First-principles data

MnNbSe4 in C2/m was studied in r2SCAN with spin–orbit coupling, where its spin magnetisation equals 0.34 T.
Tl3Ni2CoF9 in P-3m1 was studied in r2SCAN+U, where its ab-plane hole mass equals 4.1 m_e and its hole eff. mass (c direction) equals 16 m_e.
Within BLYP, ordered KLiS0.5Se0.5 in P4mm is found to have a min. optical phonon freq. at Γ (imag. as negative) of 93.09 cm-1.
Within r2SCAN, ScZrIrPt in F-43m is found to have a number of electrons in occupied 3d states per Sc atom of 1.8, a mean energy of the filled scandium 3d states measured from the Fermi level of -3.18 eV, a number of electrons in occupied 4d states per Zr atom of 3.0, a mean energy of the filled zirconium 4d states measured from the Fermi level of -3.37 eV, a number of electrons in occupied 5d states per Ir atom of 8.1 and a mean energy of the filled iridium 5d states measured from the Fermi level of -3.17 eV.
BaRuSbO6 in P312 (300 K) was studied in r2SCAN, where its phonon frequency at 50% of cumulative κ_lat (grain size 100 nm) equals 80 cm-1 and its phonon frequency at 90% of cumulative κ_lat (grain size 100 nm) equals 271 cm-1.
A neutral vacancy on the Al sublattice (VAl) in Al4GeO8 in C2/m (Al-rich chemical potentials, position 4i, (x, y, z) = (0.46, 0, 0.29)) was studied in r2SCAN, where its formation energy equals 12.8 eV.
Within LDA, Zn substituting for Bi in rhombohedral Bi2Se3 in R-3m (1 in 14) is found to have a calculated largest energy gap near the Fermi level of 0.517 eV and a calculated energy gap between occupied and unoccupied states of 0.000 eV. Experimentally, undoped Bi2Se3 (rhombohedral alpha, R-3m) has a band gap of 0.35 eV.
Within r2SCAN+rVV10 with HSE06 band edges, tetragonal Sn (110) on top of orthorhombic As2O5 (101) (remark: this method failed a lab check: a barrier's change between two metals on one substrate) is found to have a barrier height ΦBn of 0.364 eV and a barrier height ΦBp of 3.42 eV.
layered perovskite Sr2Nb2O7 in Cmc2_1 was studied in SevenNet-0 (machine-learned potential), where its mean atomic volume equals 14 A^3/atom. As measured, Sr2Nb2O7 (Cmc21) has a volume of 13.58 Å³/atom (diffraction).
CrMnAs in P-62m was studied in r2SCAN, where its μ_0M_s equals 0.012 T and its spin polarization at EF equals 82 %.
SrLa3Ni in Pm-3m was studied in r2SCAN, where its μ_0M_s equals 0.036 T and its spin polarization at EF equals 14 %.
Within full matrix elements in PBEsol, on HSE06's bands, chalcopyrite ZnSiAs2 in I-42d is found to have a μn computed using full matrix elements of 460 cm² V⁻¹ s⁻¹.
Within r2SCAN+rVV10, orthorhombic Ca2SnO4 (010)/cubic SrZrO3 (110) is found to have a work per unit area to separate the interface into two free surfaces of 1.90 J/m², a minimum distance across the interface d_min of 2.04 Å and an interfacial dipole energy of 0.75 eV.
Within PBEsol, ZrZn3 in P6_3/mmc is found to have a shear modulus μ of 45 GPa and a tensile modulus of 119 GPa.
Within r2SCAN+rVV10, amorphous (In2O3)0.242(SnO2)0.484(GeO2)0.273 (remark: a learned potential made the glass) is found to have a harmonic specific heat at 100 K of 0.166 J/g·K, a harmonic specific heat at 150 K of 0.246 J/g·K, a harmonic specific heat at 200 K of 0.307 J/g·K, a harmonic specific heat at 250 K of 0.354 J/g·K, a harmonic specific heat at 300 K of 0.388 J/g·K and a harmonic specific heat at 400 K of 0.433 J/g·K.
Tl4TeSe2 in Cmcm was studied in r2SCAN+rVV10, where its number of electrons in occupied 6s states per Tl atom equals 1.7, its mean energy of the filled thallium 6s states measured from the Fermi level equals -5.28 eV, its number of electrons in occupied 6p states per Tl atom equals 1.2, its number of electrons in occupied 5s states per Te atom equals 1.7, its mean energy of the filled tellurium 5s states measured from the Fermi level equals -11.06 eV and its number of electrons in occupied 5p states per Te atom equals 4.2.
Within r2SCAN+rVV10 with HSE06 band edges, cubic TiN (100) on top of tetragonal CuGaS2 (110) (remark: this method failed a lab check: a barrier's change between two metals on one substrate) is found to have a barrier height ΦBn of 1.10 eV and a barrier height ΦBp of 1.09 eV.
Within r2SCAN+U, NiInGaF6 in P312 (at 300 K) is found to have a lattice contribution to the thermal conductivity parallel to a of 1.7 W/(m K), a b-axis lattice thermal conductivity of 1.7 W/(m K) and a lattice part of the thermal conductivity along c of 0.43 W/(m K).
Within r2SCAN+U+rVV10, HfV2O5 in P2_1/c is found to have a heat of formation of -3.0 eV per atom.
Within r2SCAN+rVV10, Cmcm FeAl6(001) on R-3m NaN3(11-20) is found to have a minimum distance across the interface d_min of 1.93 Å and an interfacial dipole energy of 1.65 eV.
K3TcO4 in Pmn2_1 was studied in HSE06, where its calculated band gap equals 2.4 eV.
Within BEEF-vdW, Ca2N in R-3m is found to have an elastic modulus C33 of 55.5 GPa, an elastic modulus C44 of 3.5 GPa and an elastic modulus C66 of 35.7 GPa.
Within MACE-MPA-0 (machine-learned potential), Ba2Au5Sb2P in P-4m2 is found to have a heat of formation of -0.5 eV per atom.
Ba2Zn3Al5 in Ibam was studied in r2SCAN, where its shear modulus μ equals 37.9 GPa, its tensile modulus equals 92.1 GPa, its Poisson's ratio equals 0.22, its ρ equals 4.44 g/cm³, its inverse volume compressibility equals 54.1 GPa and its universal anisotropy factor AU equals 0.58.
LaMg2Sn2 in P4/mmm was studied in r2SCAN, where its mean atomic volume equals 27 A^3/atom.
Within r2SCAN, YCdIn in P6_3mc is found to have a dNN(Cd–In) of 2.85 Å and a dNN(Y–Cd) of 3.16 Å.
Within r2SCAN+U, Ca2TiVO6 in P2_1/c is found to have an elastic stiffness constant C44 of 118 GPa, an elastic stiffness constant C55 of 104 GPa, an elastic stiffness constant C66 of 117 GPa, an elastic stiffness constant C15 of 7.6 GPa, an elastic stiffness constant C25 of -0.4 GPa and an elastic stiffness constant C35 of 0.9 GPa.
EuPo in Fm-3m was studied in r2SCAN+rVV10, where its calculated electronic band gap Eg with SOC included equals 0.00 eV.
Y3AsP2 in I4/mmm was studied in r2SCAN, where its density of states at the Fermi level equals 0.075 per eV per atom.
Y2NBr3 in C2/m was studied in HSE06, where its calculated band gap equals 2.8 eV.
Within r2SCAN, Pd2Pt5In in Pbam is found to have a magnitude of CQ(In) of 45.2 MHz and a position of the highest-frequency peak in the indium NQR spectrum of 7.47 MHz.
largely disordered HfIr in contact with Al2O3, with 7 O/nm² at the interface was studied in r2SCAN (remark: a learned potential made the glass; this method failed its lab check), where its effective workfunction Φ_eff equals 4.144 eV.